[r2SCAN meta-GGA] langbeinite-type Rb2Ca2(SO4)3: volume = 16 Å³ per atom; vs measured: volume = 15.46 Å³/atom (293 K, diffraction)
[HSE06 hybrid DFT] La3LuAu4O4 (space group No. 107): formation energy = -2.3 eV per atom
[r2SCAN meta-GGA] B13C2 (space group R-3m), (10-11) surface, ending in half a plane of B over C: E_vac − E_F = 5.0 eV
[r2SCAN meta-GGA] Ca6ZnGa5 (space group Cmmm): absorption cross section per unit volume of a small sphere in water from 400 to 700 nm = 25 μm²/μm³, absorption cross section per unit volume of a small sphere in water from 700 to 1350 nm = 6.0 μm²/μm³
[r2SCAN+rVV10 with HSE06 band edges] InAsS3 (space group Pnma), Fe on As's site: (+2/+1) CTL above the VBM = 0.29 eV, (+2/+1) CTL below the CBM = 1.37 eV, (+1/0) CTL above the VBM = 0.63 eV, (+1/0) CTL below the CBM = 1.03 eV, (0/-1) CTL above the VBM = 1.20 eV, (0/-1) CTL below the CBM = 0.46 eV
[r2SCAN+rVV10] BaZr4Te8 (space group No. 166): Ba 5d partial density of states at the Fermi level per eV per Ba atom = 0.13, Zr 4d partial density of states at the Fermi level per eV per Zr atom = 0.93, Te 5s partial density of states at the Fermi level per eV per Te atom = 0.004, Te 5p partial density of states at the Fermi level per eV per Te atom = 0.099
[r2SCAN meta-GGA] NiIrZnIn (space group No. 216): CIE L* = 79, a* coordinate in CIELAB color space = 1, colour coordinate b* = 3, CIE 1976 a,b chroma = 3
[G0W0 with spin-orbit coupling] Zn2SnGeP4 (space group No. 82): calculated electronic band gap = 1.9 eV
[r2SCAN meta-GGA] CaIn4Sn (space group Cmcm): density of states at the Fermi level with spin-orbit coupling = 0.46 per eV per atom
[r2SCAN meta-GGA] CaScCo4 (space group No. 216): Ca 3d partial density of states at the Fermi level per eV per Ca atom = 0.22, Sc 3d partial density of states at the Fermi level per eV per Sc atom = 0.36, Co 3d partial density of states at the Fermi level per eV per Co atom = 1.49
[DFT (PBEsol)] Ag4S3O3 (space group P1), +2% biaxial strain in the (100) plane: strain energy E_s = 3.092 meV per atom, average in-plane normal stress (+ tensile, − compressive) = 1.535 GPa
[r2SCAN+U] GaCrO3 (space group No. 15): Ga-projected mean phonon frequency = 253 cm⁻¹, Cr-projected mean phonon frequency = 323 cm⁻¹, O-projected mean phonon frequency = 498 cm⁻¹